{"compound": "Zr6N", "space_group": "No. 162", "method": "r²SCAN", "elongation of the Wulff shape": 1.13, "equilibrium crystal shape (ECS) flatness": 1, "dominant facet family's share of the equilibrium crystal shape (ECS) area [%]": 31, "Wulff-shape surface energy Σγ_hkl A_hkl/ΣA_hkl [J/m^2]": 1.794, "5 nm particle formation energy [eV atom⁻¹]": -0.283, "sphericity Ψ of the equilibrium particle shape": 0.96}
{"compound": "hP12-tungsten diboride", "method": "GGA-PBEsol", "wavenumber of the lowest-lying optical phonon at the Brillouin zone centre (negative if imaginary) [cm^-1]": 92.48}
{"compound": "fluorite-type PtGa2", "space_group": "Fm-3m", "method": "r²SCAN", "intrinsic resistivity at 300 K [uOhm cm]": 11.0, "lab value": "resistivity = 19.05 μΩ cm (single crystal, 293 K, four-probe)"}
{"compound": "YAl2N3", "space_group": "Cmc21", "system": "at 300 K", "method": "r²SCAN", "lattice thermal conductivity along the a axis within a single 100 nm grain [W m-1 K-1]": 7.3, "lattice thermal conductivity along the b axis within a single 100 nm grain [W m-1 K-1]": 7.6, "c-axis lattice thermal conductivity of a single 100 nm grain [W m-1 K-1]": 12}
{"compound": "Ta3AlSi5", "space_group": "No. 5", "system": "(11-1) facet", "method": "GGA-PBEsol", "surface formation energy [J/m^2]": 2.43}
{"compound": "Ba2SnS4", "space_group": "No. 40", "system": "(010) facet, outermost layer half a layer of Ba, subsurface S", "method": "r²SCAN+rVV10", "change in distance of the outermost Ba atoms from the slab midplane on relaxation [Å]": -0.48}
{"compound": "Pb3Te2Br2", "space_group": "No. 12", "method": "DD-PBE0", "calculated lowest direct bandgap [eV]": 1.459}
{"compound": "Ca4CoNi3Ga8", "space_group": "Cm", "method": "DFT-LDA", "DOS near E_F (about ±0.4 eV) [states/eV per atom]": 0.531}
{"compound": "Ba3CaGe2O8", "space_group": "No. 164", "method": "r²SCAN", "dE_g/dP [meV/GPa]": 74.3, "calculated dE_g/d ln V [eV]": -6.16, "calculated change in the smallest direct energy gap per unit volumetric strain [eV]": -5.78, "inverse volume compressibility [GPa]": 82.9}
{"compound": "Y2NiZn", "space_group": "P21/m", "method": "r²SCAN", "unscreened plasma energy ħω_pl [eV]": 3.0, "root mean square electron velocity on the Fermi surface [×10⁶ m/s]": 0.29, "Allen–Dynes logarithmically averaged phonon energy [meV]": 11, "root-mean-square phonon energy ħω_2 weighted by electron–phonon coupling [meV]": 14, "EPC constant λ × second moment of the phonon energy ⟨ω²⟩ [meV²]": 100, "energy below which phonons contribute 50% of the EPC constant λ [meV]": 12}
{"compound": "Rb4TlZr7Ti4Nb7O42", "space_group": "No. 1", "method": "HSE", "average volume per atom [Å³ per atom]": 16.6}
{"compound": "SrPbSnBr6", "space_group": "No. 102", "method": "r²SCAN+rVV10", "E_hull [meV/atom]": 63, "atomisation energy per atom [eV atom⁻¹]": 3.31, "density ρ [g/cm³]": 4.41, "SOC-corrected formation energy [eV atom⁻¹]": -1.336}
{"compound": "Mn2RuSi", "space_group": "No. 216", "method": "r²SCAN", "formation energy from the elements [eV atom⁻¹]": -0.37}
{"compound": "Zn2Ni11O13", "space_group": "Immm", "method": "Boltzmann equation in r²SCAN+U", "r2SCAN+U BTE mode-averaged phonon linewidth normalized by frequency at 300 K [%]": 1.87}
{"compound": "Pnma ZrGe(010) on Cm AlGa3N4(010) [wurtzite (11-20)]", "method": "r²SCAN+rVV10", "minimum distance across the interface d_min [Å]": 1.97, "interface dipole barrier [eV]": -0.53}
{"compound": "LiVPO4", "space_group": "No. 63", "method": "r²SCAN+U", "E_hull [meV/atom]": 0.0, "density ρ [g/cm³]": 3.59}
{"compound": "Hf2SnN", "space_group": "No. 166", "method": "HSE", "bulk modulus K [GPa]": 155}
{"compound": "Ti3Te", "space_group": "Pm-3m", "method": "r²SCAN", "magnetic moment per atom [μ_B/atom]": 0.00}
{"compound": "K2Hg3F8", "space_group": "No. 12", "method": "r²SCAN", "m*_DOS (electrons) [m_0]": 0.71, "effective density of states in the conduction band at 300 K [per cm³]": 1.5e+19, "splitting between the lowest and second-lowest conduction bands [eV]": 2.48, "hole eff. mass [m_0]": 6.8, "m_dh* [m_0]": 8.2, "300 K effective density of valence-band states N_V [per cm³]": 5.8e+20}
{"compound": "Mg2Pb5S5Se2", "space_group": "No. 160", "method": "DFT-LDA", "remark": "doubtful: the gap is so narrow that the bands may be inverted", "conduction-band effective mass [m_0]": 0.27}
{"compound": "Ga2Al4O8(O2)", "space_group": "No. 58", "system": "n-type conduction", "method": "r²SCAN + spin-orbit coupling", "Seebeck coefficient at 600 K and a carrier concentration of 1e+18 cm⁻³ [μV/K]": -678, "Seebeck coefficient at 600 K and a carrier concentration of 1e+19 cm⁻³ [μV/K]": -480, "Seebeck coefficient at 600 K and a carrier concentration of 1e+20 cm⁻³ [μV/K]": -285, "Seebeck coefficient at 600 K and a carrier concentration of 1e+21 cm⁻³ [μV/K]": -105}
{"compound": "Pca21 CoAsS(010) on Pnma CaZrO3(010)", "method": "r²SCAN+rVV10", "work of separation [J/m^2]": 0.88, "minimum distance across the interface d_min [Å]": 2.15, "interface dipole barrier [eV]": 0.43}
{"compound": "Ga2TeS2", "space_group": "No. 109", "system": "temperature: 600 K", "method": "r²SCAN+rVV10", "frequency at which the normalised accumulated lattice thermal conductivity for 100 nm crystallites reaches 50% [cm^-1]": 37, "frequency at which the normalised accumulated lattice thermal conductivity for 100 nm crystallites reaches 90% [cm^-1]": 150}
{"compound": "La4PtTeSe2", "space_group": "No. 10", "method": "r²SCAN+rVV10", "EFG tensor eigenvalue V_zz for Te [×10²¹ V/m²]": 2.27, "EFG asymmetry parameter η at the Te site": 0.15}